First-principles data

At the DFT (r2SCAN) level, monoclinic Fe₁₇Y₂C₂ [#12] shows a shear modulus μ of 82 GPa and an E of 208 GPa.

At the r2SCAN+rVV10 level, a (001)-oriented monoclinic C₈HN₄O₂Rb surface [#14] (N-terminated, with C beneath) shows a mean in-plane tensile surface stress of 0.1 N/m.

According to r2SCAN+rVV10, RuAl(110) in contact with MoSi-ended Mo₅Si₃(110) has a work of separation (WoS) of 4.58 J m-2, an effective work of adhesion min(W_sep, 2γ_metal) of 4.58 J m-2, a θ_c of 46 deg and an interface spacing of 1.90 Å.

At the DFT (r2SCAN) level, La2Mg5Ag5 [Pmmm] shows a shear modulus μ of 25.3 GPa, an E of 66.4 GPa, a Poisson coefficient of 0.31, a density of 5.75 g/cm^3, a bulk modulus B of 58.3 GPa and a universal anisotropy factor A_U of 0.19.

According to DFT (r2SCAN), amorphous Si₀.₉₅B₀.₀₅O₀.₀₇N₁.₂₇ (remark: a learned potential made the glass) has a DC dielectric constant of 8.23.

At the DFT (r2SCAN) level, a (100)-oriented tetragonal Fe₃S surface [#82] (Fe-terminated, with S, Fe, Fe and Fe beneath) shows a mean in-plane tensile surface stress of 0.5 N/m.

At the DFT (r2SCAN) level, tetragonal PtLa₂BaO₅ [#127] shows a shear modulus μ of 50.3 GPa, an E of 133 GPa, a Poisson coefficient of 0.32, a density of 8.08 g/cm^3, a bulk modulus B of 125 GPa and a universal anisotropy factor A_U of 0.22.

At the DFT (r2SCAN) level, orthorhombic Pa₂NiLiS₅ [#36] shows a Ni 3d orbital occupancy per atom of 8.8, an occupied Ni 3d band center relative to the Fermi level of -1.77 eV, a Pa 6d orbital occupancy per atom of 2.6, a Pa 5f orbital occupancy per atom of 1.7, an occupied Pa 5f band center relative to the Fermi level of -1.56 eV and a S 3p orbital occupancy per atom of 4.5.

According to r2SCAN + spin-orbit coupling, C26H38N4O8P2 [P-1] has a spin splitting of the valence band of 0.00 meV, a k-linear spin-splitting coefficient of the valence band of 0.00 eV Å, a spin splitting Δ_CB of 0.00 meV and a spin-splitting strength α in the conduction band of 0.00 eV Å.

At the r2SCAN+rVV10 level, P-3m1 Ni2In3(0001) on R-3c LaAlO3(01-12) shows a shortest distance across the interface of 2.06 Å.

According to DFT (r2SCAN), trigonal In₂Ni₂Sc [#164] has an EFG V_zz (Sc) of 6.59 ×10²¹ V/m², an EFG asymmetry (Sc) of 0.00, a modulus of the scandium nuclear quadrupole coupling e²Qq/h of 35.1 MHz, a highest pure quadrupole resonance frequency of scandium of 7.51 MHz, an EFG V_zz (In) of -12.2 ×10²¹ V/m² and an EFG asymmetry (In) of 0.00.

According to DFT (r2SCAN), a neutral Ce vacancy in CeHf3O8 [P1] (Ce-rich) has a formation enthalpy of 15.76 eV.

According to r2SCAN+U, orthorhombic Cr₂CaO₄ [#51] has a formation energy ΔE_cp relative to the most competing phases of 23 meV/atom.

At the GFN1-xTB (tight binding) level, orthorhombic Co₃NiSi₈ [#65] ((001)-plane biaxial strain: -1.6%) shows a mean atomic volume of 13.7 Å^3/atom.

At the r2SCAN+rVV10 level, FeTa2Se6 [C2/m] shows a Fermi-level density of states of 0.17 per eV per atom.

At the r2SCAN+rVV10 level, a (110)-oriented tetragonal CuRuSc₂ surface [#123] shows a work function Φ of 4.00 eV.

At the DFT (r2SCAN) level, AgZnPdF6 [C2/c] shows a net spin moment of 0.00 μB per atom.

According to r2SCAN+rVV10 with HSE06 band edges, ZrH₂(101) (I4/mmm) deposited on YN(100) (Fm3̄m) (remark: this method failed a lab check: a barrier's change between two metals on one substrate) has an n-SBH of -0.27 eV and a p-SBH of 1.33 eV.

According to DFT (r2SCAN), orthorhombic MoVAlO₇ [#62] has a Frohlich coupling strength for holes of 5.33, a binding energy E_pol of a hole polaron of 440 meV and an effective longitudinal optical phonon frequency of 76 meV.

According to HSE12, rhombohedral SiCl₃ [#148] ((0001)-plane biaxial strain: -2.4%) has a computed bandgap of 6.77 eV.

At the r2SCANh level, orthorhombic Sn₁₆Ti₇SiO₃₂ [#23] shows a mean atomic volume of 15.1 Å^3/atom.

According to DFT (PBEsol), tetragonal Pb₄Ag₃AuBa₂ [#115] has a mean atomic volume of 27.7 Å^3/atom.

According to DFT (r2SCAN), monoclinic Pb₃GeO₅ [#4] has a heat of formation of -1.48 eV/atom.

According to DFT (r2SCAN), monoclinic PtCa₂Li₃O₆ [#12] has a computed bandgap of 0.00 eV.

At the r2SCAN+rVV10 level, Ba2OTe [P4/nmm] shows a heat of formation of -2.52 eV/atom.

According to DFT (r2SCAN), orthorhombic Ga₆Mg₂Ca [#71] has an ε″ (interband, 3 eV) of 22 and an ε″ (interband, 5 eV) of 4.7.

At the r2SCAN + spin-orbit coupling level, electrons in trigonal SnTi₂O₆ [#162] shows a Seebeck coefficient (1e+18 cm⁻³ doping, 300 K) of -538 μV K⁻¹, a Seebeck coefficient (1e+19 cm⁻³ doping, 300 K) of -341 μV K⁻¹, a Seebeck coefficient (1e+20 cm⁻³ doping, 300 K) of -159 μV K⁻¹ and a Seebeck coefficient (1e+21 cm⁻³ doping, 300 K) of -46 μV K⁻¹.

According to DFT (r2SCAN), Ca3MgIr3 [Cmcm] has a net spin moment of 0.00 μB per atom.

According to DFT (r2SCAN), tetragonal NbZrSr₂O₆ [#123] has an EFG asymmetry (Nb) of 0.00, a modulus of the niobium nuclear quadrupole coupling e²Qq/h of 32.5 MHz and a highest pure quadrupole resonance frequency of niobium of 5.42 MHz.

At the DFT (r2SCAN) level, rhombohedral InSc₂N [#166] shows an ε″ (interband, 3 eV) of 14 and an ε″ (interband, 5 eV) of 7.7.

According to hybrid DFT (HSE06), monoclinic CuAsF₅ [#15] has a computed smallest direct gap of 4.80 eV.

At the DFT (r2SCAN) level, B2 ScZn [Pm-3m] shows a mean atomic volume of 18.5 Å^3/atom. As measured, it has a volume of 18.80 Å³/atom (diffraction).